Calculated properties

With B3LYP, we obtain for NdScO3 [Pnma] (on the r2SCAN structure) (remark: 4f levels left out) a computed minimum vertical gap between the valence and conduction bands of 6.42 eV. Experiment gives NdScO3 (Pnma) a band gap of 5.52 eV (film, ellipsometry). Calculations on monoclinic DySm2Li3S6 [C2/m] with HSE06 (remark: 4f levels left out) yield a computed minimum vertical gap between the valence and conduction bands of 3.22 eV. Calculations on PuNbO4 [C2/c] with r²SCAN yield a computed minimum vertical gap between the valence and conduction bands of 0.76 eV and a computed band gap including spin-orbit coupling of 0.58 eV. With r²SCAN, we obtain for monoclinic KZrF5·H2O [P2_1/c] a computed minimum vertical gap between the valence and conduction bands of 6.81 eV. Calculations on ZnMoO4 [P2/c] with HSE06 yield a computed minimum vertical gap between the valence and conduction bands of 3.57 eV. When it is measured, the optical gap is 3.17 eV (at an unstated temperature, by optical absorption, on a powder of microcrystals). With HSE06, we obtain for monoclinic MnAgO4 [P2_1/c] a computed minimum vertical gap between the valence and conduction bands of 1.47 eV and a computed band gap including spin-orbit coupling of 1.42 eV. Calculations on monoclinic NpIn2Br8 [C2/m] with HSE06 yield a computed minimum vertical gap between the valence and conduction bands of 2.33 eV. With HSE06, we obtain for hexagonal HgCs2F6 [P6_3mc] a computed minimum vertical gap between the valence and conduction bands of 2.65 eV and a computed band gap including spin-orbit coupling of 2.56 eV. Calculations on orthorhombic VBeRbO4 [Pna2_1] with HSE06 yield a computed minimum vertical gap between the valence and conduction bands of 5.13 eV and a computed band gap including spin-orbit coupling of 5.11 eV. Calculations on monoclinic PaLiK2Te4 [P2/m] with HSE06 yield a computed minimum vertical gap between the valence and conduction bands of 1.74 eV, a computed band gap including spin-orbit coupling of 1.45 eV and a computed E_g^dir (with SOC) of 1.55 eV. Calculations on monoclinic NiY2SiO6 [P2_1/c] with HSE06 yield a computed minimum vertical gap between the valence and conduction bands of 5.39 eV and a density of 5.81 g/cm³. With HSE06, we obtain for monoclinic Ti3GeO8 [P2/m] a computed minimum vertical gap between the valence and conduction bands of 3.26 eV, a computed band gap including spin-orbit coupling of 3.26 eV, a density of 4.74 g/cm³ and an E_hull (compound itself excluded from the hull) of 28 meV per atom. With r²SCAN, we obtain for monoclinic CsKH6TeO10S [P2_1/c] a computed minimum vertical gap between the valence and conduction bands of 4.35 eV and a computed band gap including spin-orbit coupling of 4.35 eV. Calculations on C12H12N2O3 [P-1] with HSE06 yield a computed minimum vertical gap between the valence and conduction bands of 2.66 eV and a computed band gap including spin-orbit coupling of 2.60 eV. Calculations on Sr6Y2Al4O15 [C2] with GW (G0W0 from r2SCAN) yield a computed minimum vertical gap between the valence and conduction bands of 6.79 eV, a renormalisation factor Z at the valence-band maximum of 0.78, a renormalisation factor Z at the conduction-band minimum of 0.85, a computed band gap including spin-orbit coupling of 6.64 eV and a computed E_g^dir (with SOC) of 6.79 eV. Calculations on triclinic ZnAg2SrF8 [P-1] with HSE06 yield a computed minimum vertical gap between the valence and conduction bands of 2.90 eV. Calculations on orthorhombic MgH2 [Cmce] with r²SCAN yield a computed minimum vertical gap between the valence and conduction bands of 4.72 eV. Calculations on monoclinic KPuAs2O8 [C2/m] with HSE06 yield a computed minimum vertical gap between the valence and conduction bands of 2.28 eV. With PBE0, we obtain for cubic ZnS a computed minimum vertical gap between the valence and conduction bands of 3.96 eV. In experiments on ZnS (F-43m), the band gap is 3.66 eV (zincblende, 300 K). With r2SCAN+U, we obtain for Mn2MoO6 [P-31m] a computed minimum vertical gap between the valence and conduction bands of 1.08 eV. With r2SCAN+rVV10, we obtain for Rb3Au3As2 [R-3m] a computed minimum vertical gap between the valence and conduction bands of 1.54 eV and a computed band gap including spin-orbit coupling of 1.27 eV. With r2SCAN+rVV10, we obtain for cubic ZrAg3RbS4 [P-43m] a computed minimum vertical gap between the valence and conduction bands of 2.26 eV. Calculations on monoclinic BaO6 [C2/c] with HSE06 yield a computed minimum vertical gap between the valence and conduction bands of 1.30 eV. Calculations on orthorhombic RhAg3F6 [Fmmm] with HSE06 yield a computed minimum vertical gap between the valence and conduction bands of 2.61 eV and a computed band gap including spin-orbit coupling of 2.45 eV. With HSE06, we obtain for hexagonal Co3TeO8 [P6_3mc] a computed minimum vertical gap between the valence and conduction bands of 1.80 eV and a computed band gap including spin-orbit coupling of 1.58 eV. With r2SCAN+U, we obtain for orthorhombic CrLaGeO5 [Pbam] a computed minimum vertical gap between the valence and conduction bands of 2.80 eV. Calculations on tetragonal Cs2N3Cl [P4/mbm] with HSE06 yield a computed minimum vertical gap between the valence and conduction bands of 5.17 eV and a computed band gap including spin-orbit coupling of 5.17 eV. With HSE06, we obtain for monoclinic BaScAs2O8 [C2/m] a computed minimum vertical gap between the valence and conduction bands of 2.88 eV. With HSE06, we obtain for tetragonal BeAg2SiSe4 [I-4] a computed minimum vertical gap between the valence and conduction bands of 2.44 eV. Calculations on rhombohedral RuNiF6 [R-3] with HSE06 yield a computed minimum vertical gap between the valence and conduction bands of 2.47 eV. Calculations on monoclinic Zn2Ag2Cl7 [C2/m] with HSE06 yield a computed minimum vertical gap between the valence and conduction bands of 0.62 eV. Calculations on monoclinic AgLi2F4 [C2/c] with r²SCAN yield a computed minimum vertical gap between the valence and conduction bands of 1.39 eV.